epsilon-zirconium(II) hydride (ZrH2) was studied in PET-OMAD-S (machine-learned potential), where its min. optical phonon freq. at Γ (imag. as negative) equals 1064 cm⁻¹, its mean linear expansion coefficient α at room temperature equals 11.16 10⁻⁶/K, its Grüneisen parameter at room temperature equals 2.255, its isobaric heat capacity Cp at room temperature equals 30.84 J/(mol K) and its entropy at 298.15 K equals 35.16 J/(mol K). Experiment gives ZrH2 (I4/mmm) a linear thermal expansion coefficient of 9.3 10⁻⁶/K (polycrystal, 297 to 573 K, X-ray diffraction), a heat capacity of 31 J/(mol K) (single crystal, 298 K) and a standard entropy of 35 J/(mol K) (single crystal, 298 K).

Within a learned potential, harmonic, on a structure that the potential relaxed and DFT didn't, Ag2TaVO6 (Pc) is found to have an upper-to-lower edge frequency ratio of the lowest phonon band gap (machine-learning potential, 1 if no gap) of 1.05, a MLIP zero-point energy E_ZPE of 59.7 meV/atom and a S_vib (298 K, MLIP) of 248 J/(mol K).

LiCaC2N (P1) was studied in PET-MAD, harmonic (on a structure that the potential relaxed and DFT didn't), where its upper-to-lower edge frequency ratio of the lowest phonon band gap (machine-learning potential, 1 if no gap) equals 1.03, its MLIP zero-point energy E_ZPE equals 90.2 meV/atom, its S_vib (298 K, MLIP) equals 90.5 J/(mol K) and its harmonic heat capacity at 298 K by a learned potential equals 88.0 J/(mol K).

TlAgSb2Te4 (R-3m) (temperature: 600) was studied in self-consistent phonons (a learned potential corrected by r²SCAN, on DFT's structure as the potential relaxed it when warm), where its lowest static mode wavenumber in the superlattice at 600 K from SCPH using an r2SCAN-corrected machine-learned force field equals -6 cm⁻¹, its static frequency of the softest cell-doubling mode at 600 K (SCPH, r2SCAN-corrected potential) equals -6 cm⁻¹, its static ω(Γ) of the lowest optical branch at T = 600 K (SCPH, ML potential corrected to r2SCAN) equals 25 cm⁻¹, its anharmonicity measure σ at 600 K from SCPH with an r2SCAN-corrected potential equals 0.54, its SCPH phonon free energy at 600 K using a machine-learned potential corrected to r2SCAN equals -280.1 meV/atom and its SCPH vibrational entropy S_vib at 600 K (r2SCAN-corrected potential) equals 558.4 J/(mol K).

Within PET-OMAD-S (machine-learned potential), ordered Sr0.5Ca0.5S (P4/mmm) is found to have a mean linear expansion coefficient α at room temperature of 14.03 10⁻⁶/K, a Grüneisen parameter at room temperature of 1.489, an isobaric heat capacity Cp at room temperature of 47.76 J/(mol K) and an entropy at 298.15 K of 63.82 J/(mol K).

Within PBEsol, Cr3Si (Pm-3n) is found to have a min. optical phonon freq. at Γ (imag. as negative) of 216.7 cm⁻¹, a mean linear expansion coefficient α at room temperature of 6.325 10⁻⁶/K, a Grüneisen parameter at room temperature of 1.592, an isobaric heat capacity Cp at room temperature of 86.56 J/(mol K) and an entropy at 298.15 K of 78.52 J/(mol K). Measurements on it find a linear thermal expansion coefficient of 10.5 10⁻⁶/K (A15), a heat capacity of 19.3 cal/(mol K) (298 K) and a standard entropy of 86.3 J/(mol K) (298 K).

Within PBEsol, La4Bi3Sb (Pm-3m) is found to have a mean linear expansion coefficient α at room temperature of 10.73 10⁻⁶/K, a Grüneisen parameter at room temperature of 1.493, an isobaric heat capacity Cp at room temperature of 198.64 J/(mol K) and an entropy at 298.15 K of 369.84 J/(mol K).

Within r²SCAN, harmonic, ScAl2 (P6/mmm) is found to have a ratio of the frequencies just above and just below the lowest phonon gap in r2SCAN (1 for a gapless spectrum) of 1, a r2SCAN-calculated energy of zero-point motion of 44.6 meV/atom and a r²SCAN-calculated S_vib at 298 K of 74.1 J/(mol K).

Li2NiCoO4 (P2/m) was studied in PBEsol, harmonic, where its PBEsol first phonon gap edge ratio (upper/lower, 1 if gapless) equals 1, its E_ZPE from PBEsol phonons equals 70.3 meV/atom, its S_vib (298 K, PBEsol) equals 122.4 J/(mol K) and its isochoric heat capacity at T = 298 K from harmonic lattice dynamics (DFT-PBEsol) equals 150.4 J/(mol K).

Within PET-OMAD-S (machine-learned potential), half-Heusler LiInGe is found to have a min. optical phonon freq. at Γ (imag. as negative) of 181.6 cm⁻¹, a mean linear expansion coefficient α at room temperature of 20.20 10⁻⁶/K, a Grüneisen parameter at room temperature of 1.483, an isobaric heat capacity Cp at room temperature of 71.88 J/(mol K) and an entropy at 298.15 K of 101.58 J/(mol K).

Within PET-MAD, anharmonic (SCPH), at 300 K, on a structure that the potential relaxed and DFT didn't, SrLaO2I (Cmcm) (temperature: 300) is found to have a mean atomic volume at room temperature by SCPH with a machine-learned force field (MLFF) of 24.87 Å³/atom and a vibrational entropy at room temperature from SCPH with a machine-learning potential of 167.0 J/(mol K).

Within PBEsol, anti-CdI2-type ditantalum carbide (Ta2C) is found to have a min. optical phonon freq. at Γ (imag. as negative) of 129.8 cm⁻¹, a mean linear expansion coefficient α at room temperature of 4.143 10⁻⁶/K, a CTE perpendicular to c at room temperature of 4.301 10⁻⁶/K, a linear thermal expansion coefficient parallel to the c axis at room temperature of 3.827 10⁻⁶/K, a Grüneisen parameter at room temperature of 1.401 and an isobaric heat capacity Cp at room temperature of 59.79 J/(mol K). In the lab, it shows a linear thermal expansion coefficient of 7.8 10⁻⁶/K and a heat capacity of 60.9 J/(mol K) (hexagonal, 298 K).

Within harmonic phonons (r²SCAN+U, with PBEsol+U's Born charges), Li6AlCrO4F4 (P2/m) is found to have an ω_upper/ω_lower of the lowest-lying phonon gap (r2SCAN+U, 1 if none) of 1, a vibrational zero-point energy at the r2SCAN+U level of 70.7 meV/atom, a r2SCAN+U vibrational entropy S_vib at 298 K of 242 J/(mol K) and a harmonic lattice specific heat at T = 298 K at the r²SCAN+U level of 301 J/(mol K).

Within a learned potential, harmonic, on a structure that the potential relaxed and DFT didn't, chalcopyrite-type LiPN2 is found to have an upper-to-lower edge frequency ratio of the lowest phonon band gap (machine-learning potential, 1 if no gap) of 1.1, a MLIP zero-point energy E_ZPE of 109.4 meV/atom and a S_vib (298 K, MLIP) of 38.4 J/(mol K).

TcSiP (Cm) was studied in PBEsol, quasi-harmonic to first order, at constant pressure, where its molar heat capacity Cp at room temperature using the PBEsol functional equals 63.9 J/(mol K).

Within PBEsol, harmonic, BaCeO3 (barium cerium oxide) (R-3) is found to have a PBEsol first phonon gap edge ratio (upper/lower, 1 if gapless) of 1, an E_ZPE from PBEsol phonons of 45.2 meV/atom, a S_vib (298 K, PBEsol) of 140.0 J/(mol K) and an isochoric heat capacity at T = 298 K from harmonic lattice dynamics (DFT-PBEsol) of 108.5 J/(mol K). Measurements on BaCeO3 (Pnma) find a standard entropy of 144.3 J/(mol K) (298.15 K, calorimetry) and a heat capacity of 114.8 J/(mol K) (polycrystal, 298.15 K, adiabatic calorimetry).

Li2O (Fm-3m) was studied in PBE, where its min. optical phonon freq. at Γ (imag. as negative) equals 424.7 cm⁻¹, its mean linear expansion coefficient α at room temperature equals 21.58 10⁻⁶/K, its Grüneisen parameter at room temperature equals 1.441, its isobaric heat capacity Cp at room temperature equals 54.87 J/(mol K) and its entropy at 298.15 K equals 38.49 J/(mol K). When it is measured, the linear thermal expansion coefficient is 33.6 10⁻⁶/K (298 to 1273 K), the heat capacity is 54.18 J/(mol K) (298.15 K) and the standard entropy is 9.056 cal/(mol K) (fluorite, 298 K).

Na4IBr3 (Pm-3m) was studied in PET-OMAD-S (machine-learned potential), where its mean linear expansion coefficient α at room temperature equals 41.48 10⁻⁶/K, its Grüneisen parameter at room temperature equals 1.673, its isobaric heat capacity Cp at room temperature equals 207.12 J/(mol K) and its entropy at 298.15 K equals 365.60 J/(mol K).

Within PBEsol, harmonic, at constant volume, Li3BO3 (trilithium borate) (P6_3/m) is found to have an isochoric heat capacity at T = 298 K from harmonic lattice dynamics (DFT-PBEsol) of 112.0 J/(mol K).

Within PBEsol, quasi-harmonic to first order, at constant pressure, with the electrons' part, if any, ErMg3 (Pm-3m) is found to have a molar heat capacity Cp at room temperature using the PBEsol functional of 99.2 J/(mol K).

Ga3N2As (I-4m2) was studied in PBEsol, where its min. optical phonon freq. at Γ (imag. as negative) equals 86.71 cm⁻¹, its mean linear expansion coefficient α at room temperature equals 5.143 10⁻⁶/K, its Grüneisen parameter at room temperature equals 0.829, its isobaric heat capacity Cp at room temperature equals 123.96 J/(mol K) and its entropy at 298.15 K equals 143.10 J/(mol K).

Within PET-OMAD-S (machine-learned potential), CdAlInSe4 (I-4) is found to have a mean linear expansion coefficient α at room temperature of 9.513 10⁻⁶/K, a Grüneisen parameter at room temperature of 0.622, an isobaric heat capacity Cp at room temperature of 165.27 J/(mol K) and an entropy at 298.15 K of 268.59 J/(mol K).

Within r²SCAN+rVV10, harmonic, at constant volume, pyrite-type rhodium ditelluride (RhTe2) (element: Te) is found to have a r²SCAN-calculated harmonic lattice heat capacity Cv at 298 K of 72.0 J/(mol K).

YScInN3 (P3m1) was studied in PET-OMAD-S (machine-learned potential), where its min. optical phonon freq. at Γ (imag. as negative) equals 107.4 cm⁻¹, its mean linear expansion coefficient α at room temperature equals 9.573 10⁻⁶/K, its CTE perpendicular to c at room temperature equals 10.03 10⁻⁶/K, its linear thermal expansion coefficient parallel to the c axis at room temperature equals 8.665 10⁻⁶/K, its Grüneisen parameter at room temperature equals 1.891 and its isobaric heat capacity Cp at room temperature equals 124.38 J/(mol K).